Computed values

formula & space group & case & theory & remark & result & lab value \\
\hline
trigonal PtPo2 & P-3m1, trigonal & - & PBEsol with the coupling to phonons & - & electronic heat capacity coefficient γel 4.46 mJ/(mol K²) & - \\
cubic HfNiGe & F-43m, cubic & (001) in-plane biaxial strain of -3.6% & PBE & - & effective mass of electrons 0.69 m0 & - \\
four-layer hexagonal BaRuO3 & - & - & r2SCAN & - & enthalpy of formation -2.05 eV per atom & - \\
orthorhombic Mg2VO3 & Imm2, orthorhombic & - & r2SCAN & - & enthalpy of formation -2.71 eV per atom & - \\
orthorhombic Mg3I2Cl4 & Cmce, orthorhombic & - & r2SCAN+rVV10 & - & enthalpy of formation -1.87 eV per atom & - \\
rhombohedral ordered ZnS0.5Te0.5 & R3m, rhombohedral & -0.5% uniaxial strain parallel to [0001] & PBEsol & - & elastic modulus C33 116.4 GPa; elastic modulus C44 23.53 GPa; ΔE vs. the undeformed cell 0.276 meV atom⁻¹; σ (uniaxial, tension positive) -0.517 GPa; VRH Poisson's ratio 0.306; longitudinal sound velocity vl (polycrystalline) 4.359 km s⁻¹ & - \\
rhombohedral Hf7B4N5 & R-3m, rhombohedral & - & PBE & - & net magnetization 0.00 μB per atom & - \\
tetragonal Al4SiC4 & I4/m, tetragonal & - & r2SCAN & - & enthalpy of formation 0.04 eV per atom & - \\
orthorhombic VF4 & Pmna, orthorhombic & - & r2SCAN+rVV10 & - & cell volume per atom 12.1 Å³/atom & VF4 (P21/c): volume = 12.83 Å³/atom (diffraction) \\
tetragonal GaAl2Sb3 & I-4m2, tetragonal & - & PBEsol & without LO-TO splitting & highest Γ-point phonon frequency 334 cm-1 & - \\
rhombohedral KAg & R-3m, rhombohedral & - & r2SCAN+rVV10 & - & cell volume per atom 40.6 Å³/atom & - \\
AlB2-type YSi2 & - & at the lattice parameters of YGa2 & PBEsol & - & computed E_gap 0.00 eV & unstrained YSi2 (phase not stated): band gap = 0 eV (metallic, no gap) \\